First-principles data

r²SCAN run on tetragonal AlPd5Zr in P4/mmm finished: mean net atomic charge of Zr from Bader analysis = 1.81 e, mean net atomic charge of Pd from Bader analysis = -0.76 e, mean net atomic charge of Al from Bader analysis = 1.97 e
r²SCAN run on tetragonal MnCr4Ta5 in P4/mmm finished: imaginary part of the interband dielectric function at 0.5 eV = 42, imaginary part of the interband dielectric function at 0.75 eV = 43, imaginary part of the interband dielectric function at 1 eV = 38, imaginary part of the interband dielectric function at 1.25 eV = 23, imaginary part of the interband dielectric function at 1.5 eV = 20, imaginary part of the interband dielectric function at 2 eV = 23
r²SCAN run on HfTa2Mo in P4/mmm finished: Hf 5d projected DOS at the Fermi level (states/eV per Hf atom) = 1.07, Ta 5d projected DOS at the Fermi level (states/eV per Ta atom) = 1.07, Mo 4d projected DOS at the Fermi level (states/eV per Mo atom) = 0.82
r²SCAN run on tetragonal Al5RhRu4 in P4/mmm finished: electron–phonon coupling constant λ = 0.35, partial λ of the lowest three phonon branches relative to λ_tot = 34 %, SC transition temperature (Tc) = 0.12 K, Tc (anisotropic) = 0.20 K, Tc (McMillan) = 0.14 K, critical temperature Tc estimated with the Allen–Dynes equation = 0.14 K
r2SCAN+rVV10 run on orthorhombic AuKSe5 in Ibam finished: volume per atom = 28.3 A^3/atom [experimental value: volume 28.57 Å³/atom (diffraction)]
r2SCAN+rVV10 run on bilayer AlSiTe3 (remark: this method failed a lab check: work of separation) finished: separation energy per unit area = 0.250 J/m²
r²SCAN run on orthorhombic AlIn2N3 in Cmc21 finished: ratio of bulk modulus to shear modulus = 2.10, compressional wave velocity = 6.61 km/s, transverse sound velocity = 3.57 km/s, average speed of sound = 3.98 km/s, TD = 497 K, minimum phonon thermal conductivity = 1.3 W/m·K
r2SCAN+rVV10 and r2SCAN run on SrMg2BiSb in P3m1 finished: average LO phonon energy = 23 meV
HSE06 run on trigonal RuCrMo2N4 (11-20) surface in P3m1, 5.6 Å thick (remark: doubtful: it includes the strain energy of another functional's geometry) finished: surface energy σ = 2.10 J/m²
r²SCAN run on Ba2In7Si in P-4m2 finished: free-carrier plasma energy without interband screening = 4.14 eV, smallest principal Drude plasma energy ħω_p = 1.61 eV, lowest plasmon energy = 10.65 eV, negative of the ratio of the real to the imaginary part of the permittivity at 633 nm = 0.11, total solar absorptance of an opaque surface = 37 %, T_lum (film thickness 10 nm) = 19 %
HSE06 run on orthorhombic InKCs2Sb2 in Ibam finished: calculated minimum direct energy gap = 1.58 eV, bandgap calculated with spin–orbit coupling (SOC) = 1.33 eV, calculated direct band gap with SOC = 1.41 eV
GFN1-xTB (tight binding) run on hexagonal Ti3N in P6322 finished: volume per atom = 13.7 A^3/atom
r²SCAN run on rhombohedral MgBa2B6O12 in R-3 finished: E above hull = 0.0 meV per atom, cohesive energy = 6.53 eV atom⁻¹, theoretical density = 3.84 g/cm³
r2SCAN+U run on orthorhombic FeYSr2O5 in Cmc21, 600 K finished: lattice thermal conductivity κL = 2.1 W/m·K, phonon thermal conductivity of the isotopically pure crystal = 2.1 W/m·K, polycrystalline lattice thermal conductivity (100 nm grain size) = 1.8 W/m·K, lattice contribution to the thermal diffusivity = 0.75 mm²/s, heat capacity at constant volume (Cv) = 2.74 MJ/(m³ K), anharmonic phonon linewidth as a percentage of phonon frequency (weighted by heat capacity) = 5.1
HSE06 run on melt-quenched amorphous O63.64La18.18Si18.18, interstitial K, averaged over sites (remark: this method failed its lab check; a learned potential made the glass; the carrier often lies away from the defect) finished: (+1/0) thermodynamic transition level above the valence band edge = 4.95 eV, (+1/0) thermodynamic transition level below the conduction band edge = 0.88 eV
r2SCAN+U run on trigonal CrPbLiCl6 in P-31c finished: net magnetic moment μ = 0.00 Bohr magnetons per atom
r²SCAN run on monoclinic CuPt2Rh2 in C2/m finished: Rh 4d projected DOS at the Fermi level (states/eV per Rh atom) = 1.76, Pt 5d projected DOS at the Fermi level (states/eV per Pt atom) = 0.94, Cu 3d projected DOS at the Fermi level (states/eV per Cu atom) = 0.43
PBEsol run on monoclinic Mg2C3 in C2/m, under biaxial strain of -1.5% in the (100) plane finished: lowest Γ-point phonon frequency excluding acoustic modes (imaginary reported as negative) = 240.8 cm⁻¹
LDA against the same mixture relaxed again run on orthorhombic MgCu2O3 in Pmmn, compare: mixture finished: LDA energy relative to the mixture of competing phases = 56 meV per atom
r2SCAN with spin–orbit coupling run on monoclinic VAsTe4 in C2/m finished: anisotropy constant K = 3.20 MJ/m³, MCA energy = 3.4 meV per magnetic atom, spin magnetization μ₀M = 0.09 T
r2SCAN+U run on cubic PaCoBa2O6 in Fm-3m finished: calculated bandgap energy = 3.04 eV
r2SCAN+rVV10 run on amorphous Ta71Al17Y12 oxide (remark: a learned potential made the glass) finished: harmonic vibrational heat capacity per unit mass at 500 K = 0.391 J/(g K), harmonic vibrational heat capacity per unit mass at 600 K = 0.406 J/(g K)
r2SCAN+rVV10 with HSE06 band edges run on Cmcm ZrSi(010) on F-43m CdSe(100) (remark: this method failed a lab check: a barrier's change between two metals on one substrate) finished: Ec − EF at the interface = 0.251 eV, EF − Ev at the interface = 1.14 eV
r²SCAN run on chalcopyrite AlCuS2 in I-42d finished: theoretical density = 3.50 g/cm³, energy above the lowest-energy combination of other phases = -64 meV per atom, cohesive energy = 4.32 eV atom⁻¹ [experimental value: density 3.47 g/cm³ (chalcopyrite)]
HSE06 run on cubic Sc2O3 in Ia-3, Mg on Sc's site next to interstitial H finished: binding energy Eb (EF = Ev + Eg/2, isolated defects minus complex) = 0.55 eV, binding energy Eb (n-type limit, EF = Ec, isolated defects minus complex) = -0.20 eV, binding energy Eb (neutral defects, isolated defects minus complex) = 5.24 eV
r2SCAN+rVV10 run on rhombohedral Pt2S3 in R-3m, 600 K finished: 50% thermal conductivity accumulation frequency = 87 cm⁻¹, 90% thermal conductivity accumulation frequency = 130 cm⁻¹
r²SCAN run on trigonal Ir3Si2 in P-3m1, under biaxial strain of -1% in the (0001) plane finished: volume per atom = 14.1 A^3/atom
r²SCAN run on tetragonal Mn4WTi5 in P4/mmm finished: slope of ln(magnetic moment) vs. ln(volume) = 2.04
r²SCAN run on Sc6GaAs2 in P-62m finished: rigidity modulus = 50.6 GPa, Young's modulus (Y) = 126 GPa, Poisson's ratio (μ) = 0.25, theoretical density = 4.37 g/cm³, modulus of hydrostatic compression = 82.4 GPa, universal anisotropy index A^U = 0.04
r²SCAN run on monoclinic VNb2Se4 in P21/m finished: volume per atom = 21.8 A^3/atom
MACE-MPA-0 (machine-learned potential) run on tetragonal NiTiNb2 in P4mm finished: lowest Γ-point phonon frequency excluding acoustic modes (imaginary reported as negative) = 96.72 cm⁻¹
r2SCAN+rVV10 run on TlGdI4 in P-1 finished: net magnetic moment μ = 1.17 Bohr magnetons per atom